First-principles data

According to r2SCAN+U, NiNbO$_{4}$ (P2/c) has a calculated min. direct gap of 0.47 eV. According to r²SCAN, YPO$_{4}$ (F$\bar{4}$3m) has a calculated min. direct gap of 5.29 eV. When YPO4 (I41/amd) is measured, the optical gap is 8.55 eV (powder, 7 K, exciton peak in VUV luminescence excitation spectrum). According to HSE06, CuBr-IV (P4/nmm) has a calculated min. direct gap of 2.49 eV. Measurements on CuBr (F-43m) find a band gap of 3.0 eV (approximate). According to r²SCAN, KYbMn$_{2}$O$_{6}$ (Cmmm) has a calculated min. direct gap of 0.55 eV. At the HSE06 level, Rb$_{2}$ScGaCl$_{6}$ (Fm$\bar{3}$m) shows a calculated min. direct gap of 3.60 eV. At the HSE06 level, RbSn3As3 (Pnma) shows a calculated min. direct gap of 1.17 eV. According to HSE06, SnC2O4 (C2/c) has a calculated min. direct gap of 3.84 eV. According to HSE06, NaMgF$_{3}$ (P4/mbm) has a calculated min. direct gap of 8.98 eV. According to HSE06, KYHgTe$_{3}$ (Cmcm) has a calculated min. direct gap of 1.64 eV. At the HSE06 level, orthorhombic LaYO$_{3}$ shows a calculated min. direct gap of 6.33 eV. According to r²SCAN, CsKNb2O6 (I4mm) (no spin) has a calculated min. direct gap of 2.08 eV. According to HSE06+D3, LaBiS$_{3}$ (Cmcm) has a calculated min. direct gap of 1.68 eV, a density of 6.08 g/cm³ and an energy above the lowest-energy combination of other phases of 41 meV atom⁻¹. According to r2SCAN+U, Mn7Al2O10 (C2) has a calculated min. direct gap of 1.68 eV. According to HSE06, HfTi2N3I3 (Pmmn) has a calculated min. direct gap of 1.15 eV. At the r²SCAN level, KNiO$_{2}$ (I$\bar{4}$2d) shows a calculated min. direct gap of 1.27 eV. According to r2SCAN+U, KMnF$_{5}$ (Immm) has a calculated min. direct gap of 2.34 eV. According to r2SCAN+D3, SiH$_{3}$I (P2$_{1}$/c) has a calculated min. direct gap of 4.69 eV. At the r2SCAN+U level, Mn$_{2}$VO$_{4}$ (Cm) shows a calculated min. direct gap of 0.33 eV. At the r2SCAN+U level, CaFe$_{2}$O$_{4}$ (C222$_{1}$) shows a calculated min. direct gap of 3.34 eV. Measurements on CaFe2O4 (Pnma) find a band gap of 1.9 eV (p-type). At the HSE06 level, ThSe$_{2}$ (P4/n) shows a calculated min. direct gap of 1.78 eV. According to r2SCAN+D4, NbO$_{2}$Cl (Pnma) has a calculated min. direct gap of 3.34 eV. According to PBE0, RbSiF5 (Pna21) has a calculated min. direct gap of 10.30 eV, a density of 3.24 g/cm³ and an energy above the lowest-energy combination of other phases of 19 meV atom⁻¹. According to HSE06, LaThO$_{2}$N (P3m1) has a calculated min. direct gap of 3.83 eV. According to HSE06, Tl$_{2}$CdF$_{4}$ (P$\bar{3}$m1) has a calculated min. direct gap of 4.31 eV.